DFT results

PBEsol run on zincblende zinc(II) selenide (F-43m) finished: polycrystalline shear modulus in the Voigt-Reuss-Hill approximation = 29.10 GPa, modulus of elasticity (Hill average) = 76.07 GPa, C11 = 90.04 GPa, C12 = 53.42 GPa, C44 = 39.71 GPa, Voigt-Reuss-Hill Poisson ratio ν_VRH = 0.307; vs experiment: shear modulus 29.1 GPa, Young's modulus 70.3 GPa (polycrystal, CVD), C11 85.9 GPa (zinc blende), C12 50.6 GPa (295 K, ultrasonic pulse echo), C44 39.6 GPa (single crystal, 298 K), Poisson's ratio 0.28 (sphalerite, CVD material)
PET-OMAD run on Al1 Mo1 Nb2 (Fm-3m) finished: temperature derivative of pressure at constant volume and 300 K from a machine-learned interatomic potential = 4.61 MPa/K